Calculated properties

| formula | symmetry | measured | method | result |
|---|---|---|---|---|
| ZrVC₂ | #166 | - | PBEsol | resistivity times mean free path, ρλ (in the basal plane) 13.31 10⁻¹⁶ Ω m²; resistivity times mean free path, ρλ (along c) 8.704 10⁻¹⁶ Ω m² |
| AuAg2Sb | P-3m1 | - | PBE | resistivity times mean free path, ρλ (in the basal plane) 9.358 10⁻¹⁶ Ω m²; resistivity times mean free path, ρλ (along c) 12.93 10⁻¹⁶ Ω m² |
| alpha-nickel(II) sulfide | - | Debye temperature 373 K (calorimetric, low-temperature heat capacity) | PBEsol | resistivity times mean free path, ρλ (in the basal plane) 14.10 10⁻¹⁶ Ω m²; resistivity times mean free path, ρλ (along c) 6.639 10⁻¹⁶ Ω m²; Poisson's ratio (Hill average) 0.432; longitudinal speed of sound in a polycrystal 5.679 km/s; transverse speed of sound in a polycrystal 1.962 km/s; elastic Debye temperature 284.4 K |
| HfWC | #156 | - | LDA | resistivity times mean free path, ρλ (in the basal plane) 50.64 10⁻¹⁶ Ω m²; resistivity times mean free path, ρλ (along c) 44.41 10⁻¹⁶ Ω m² |